Electron affinity
- V: 51 kJ/mol
- Cr: 65 kJ/mol
- Mn: no stable anion
- Fe: 15 kJ/mol
- Co: 64 kJ/mol
- Ni: 112 kJ/mol
- Cu: 119 kJ/mol
- Zn: no stable anion
- Ga: 29 kJ/mol
- Ge: 119 kJ/mol